DFT results

The (123) surface of Cu2MgSnS4 [I-4] was studied in r2SCAN+rVV10 (remark: may be polar), where its surface energy equals 0.73 J/m2.
F on O's site next to Sn on Hf's site in monoclinic HfO2 [P21/c] was studied in r²SCAN, where its metastable transition level above valence band (+1/0) equals 3.63 eV and its metastable transition level above valence band (0/-1) equals 3.22 eV.
Mo2Cr3C2 [C2/m] (uniaxial strain ∥ [100]: -1.2%) was studied in GGA-PBEsol, where its volume equals 10.2 Å³/atom.
Within HSE, electrons in Ba2PrSbO6 [R-3] is found to have a Seebeck coefficient at 300 K (doping 1e+18 per cm³) of -404 μV/K, a Seebeck coefficient at 300 K (doping 1e+19 per cm³) of -225 μV/K, a Seebeck coefficient at 300 K (doping 1e+20 per cm³) of -120 μV/K and a Seebeck coefficient at 300 K (doping 1e+21 per cm³) of -36 μV/K.
Within r²SCAN, Y2Pd2Si [C2/c] is found to have an absorption of a small sphere in water (400 to 700 nm) of 21 μm²/μm³ and an absorption of a small sphere in water (700 to 1350 nm) of 5.0 μm²/μm³.
the Si0.53125Ge0.40625Sn0.0625/Ge0.75Si0.25 heterojunction, pseudomorphic on Ge0.75Si0.25(001) was studied in HSE06 + spin-orbit coupling, where its electron barrier from the first layer into the second equals 0.197 eV, its hole barrier from the first layer into the second equals -0.145 eV, its calculated first layer's gap equals 0.873 eV and its calculated second layer's gap equals 0.925 eV.
Within r2SCAN+rVV10, Ac4AuS7 [C2/m] is found to have a states at Fermi level with spin-orbit coupling of 0.03 per eV per atom.
Within GGA-PBEsol, Hf2NbCN2 [I4mm] is found to have a density of states within about 0.2 eV of the Fermi level of 0.292 states/eV per atom, a shear modulus (Hill average) of 177.4 GPa, a Young's modulus (Hill average) of 440.5 GPa, an elastic constant C11 of 506.6 GPa, an elastic constant C12 of 249.4 GPa and an elastic constant C13 of 109.0 GPa.
zinc-blende BP [F-43m] was studied in rev-vdW-DF2, where its isotropic shear modulus equals 162 GPa, its isotropic Young's modulus equals 365 GPa, its isotropic Poisson's ratio equals 0.128, its elastic constant C11 equals 340 GPa, its elastic constant C12 equals 75.5 GPa and its elastic constant C13 equals 75.5 GPa. Experiment gives it a shear modulus of 136 GPa, a Young's modulus of 324 GPa, a Poisson's ratio of 0.19, a C11 of 354 GPa (single crystal, picosecond interferometry at room temperature) and a C12 of 100 GPa (zincblende, 298 K, Brillouin scattering).
Na2Cr2TiS6 [C2/m] was studied in r²SCAN, where its volume equals 19.3 Å³/atom.
Within r2SCAN+U shifted to the HSE06 gap, Na4NiRuO6 [C2] is found to have a calculated onset above band gap of 0.01 eV, an onset of direct absorption at 10 per μm of 2.07 eV, a direct absorption at 589 nm of 16 per μm and an efficiency of an ideal solar cell 0.5 μm thick by direct absorption of 21.0 %.
Cu2MgGeO4 [C2/m] was studied in r²SCAN, where its density equals 5.48 g/cm³, its energy above competing phases equals 25 meV/atom and its cohesive energy equals 4.73 eV/atom.